Table 7. Ionization potential of some elements
Element	IE (kJ/mol)
platinum	864
arsenic	944
americium	576
plutonium	581
manganese	717
lead	716
cobalt	760
dysprosium	573